Simulation summary

At the HSE06 level, Y3Pd2In3 (P-62m, No. 189) (-0.8% biaxial strain in the (0001) plane) shows a theoretical band gap of 0.00 eV. At the HSE06 level, cubic perovskite CsCaCl3 (on the r2SCAN+rVV10 structure) shows a theoretical band gap of 6.85 eV. According to B3LYP, ordered Cd0.25Zn0.75S (P-4m2, No. 115) (on the lattice of CdZn3Se4) has a theoretical band gap of 2.54 eV. In the lab, Cd0.25Zn0.75S (alloy, P63mc) shows a band gap of 3.2 eV (film, optical absorption). According to HSE06, RbNa2PO4 (I-42m, No. 121) has a theoretical band gap of 6.02 eV.